DFT results

orthorhombic Cr2NiPt5 [Pbam] | DFT-r2SCAN | heat of formation -0.32 eV atom⁻¹
Ca3InO [Pm-3m] | rMS-RPBEl | heat of formation -1.32 eV atom⁻¹
tetragonal Ag2ScSn [P4/mmm] | PET-OMat-S (machine-learned potential) | heat of formation -0.30 eV atom⁻¹
orthorhombic HfWNb2C4 [Pmmm] | optPBE-vdW | heat of formation -0.57 eV atom⁻¹
orthorhombic La2Ni3Al5 [Cmc21] | DFT-r2SCAN | heat of formation -0.48 eV atom⁻¹
hexagonal HfRhGa [P-62m] | optB88-vdW | heat of formation -0.82 eV atom⁻¹
Sc2Mg2Cu2AgZn [P-4m2] | DFT-r2SCAN | heat of formation -0.24 eV atom⁻¹
monoclinic Ba2SnTe5 [Cm] | DFT-r2SCAN | heat of formation -1.07 eV atom⁻¹
monoclinic TiTa3SSe7 [Pm] | optB88-vdW | heat of formation -0.96 eV atom⁻¹
Cu2Cd0.5Zn0.5GeTe4 [I-42m], random alloy | r2SCAN+rVV10 | heat of formation -0.20 eV atom⁻¹
monoclinic NaSrMnBr5 [C2/c] | r2SCAN+U+rVV10 | heat of formation -1.73 eV atom⁻¹
monoclinic V10Co [C2/m] | DFT-r2SCAN | heat of formation -0.05 eV atom⁻¹
gamma-silver iodide | r2SCAN, corrected for spin-orbit coupling | heat of formation -0.29 eV atom⁻¹; vs experiment: formation enthalpy -14.91 kcal/mol, or -0.3233 eV/atom (zinc blende (γ))
K4HoAc3S8 [R-3m] | r2SCAN+rVV10 | heat of formation -2.17 eV atom⁻¹
orthorhombic Ti4ZnPd [Cmmm] | PET-OMat-S (machine-learned potential) | heat of formation -0.31 eV atom⁻¹
tetragonal Sc6AlGaO [P4/nmm] | DFT-r2SCAN | heat of formation -1.02 eV atom⁻¹
anatase titanium dioxide [I41/amd] | r2SCAN+U | heat of formation -3.30 eV atom⁻¹; vs experiment: formation enthalpy -940 kJ/mol (anatase, 298 K)
ZnAu2SnTe4 [I-42m] | r2SCAN+rVV10 | heat of formation -0.15 eV atom⁻¹
orthorhombic Sr4Ni5Pd3Sn2Ge6 [Fmm2] | DFT-HSE06 (remark: doubtful: it includes the strain energy of another functional's geometry) | heat of formation -0.55 eV atom⁻¹
InGa4Bi [P6/mmm] | PET-OMat-S (machine-learned potential) (remark: doubtful: it relaxed to a cell whose proportions differ from the given one's by over 8%) | heat of formation 0.07 eV atom⁻¹
cubic LaV2Al20 [Fd-3m] | r2SCAN+D4 | heat of formation -0.22 eV atom⁻¹
monoclinic Sr2MnN2 [C2/m] | DFT-r2SCAN | heat of formation -0.79 eV atom⁻¹
tetragonal CaY2Pd [P4/mmm] | DFT-r2SCAN | heat of formation -0.37 eV atom⁻¹
Pd8Au2Al [C2/m] | DFT-r2SCAN | heat of formation -0.29 eV atom⁻¹
rhombohedral Mg2Cu3S4Te [R3m] | DFT (LDA) (remark: doubtful: it includes the strain energy of another functional's geometry) | heat of formation -0.52 eV atom⁻¹
tetragonal SrPdZnSn2 [P4/nmm] | DFT-PBEsol | heat of formation -0.59 eV atom⁻¹
BiNbO4 [I41/amd] | DFT (LDA) (remark: doubtful: it includes the strain energy of another functional's geometry) | heat of formation -2.34 eV atom⁻¹
Ge2CN4 [Aea2] | MS0 | heat of formation 0.04 eV atom⁻¹
AlSi2HS [P3m1] | r2SCAN+rVV10 | heat of formation -0.39 eV atom⁻¹
monoclinic Ba2CaMnSe4 [P21/m] | DFT-r2SCAN | heat of formation -2.01 eV atom⁻¹
pyrite-type silicon diarsenide [Pa-3] | HSEsol | heat of formation -0.03 eV atom⁻¹; vs experiment: SiAs2 (Pbam): formation enthalpy -11.1 kJ/mol (298 K, direct synthesis drop calorimetry)
Mn3Co2Ge5 [P212121] | DFT-r2SCAN | heat of formation -0.02 eV atom⁻¹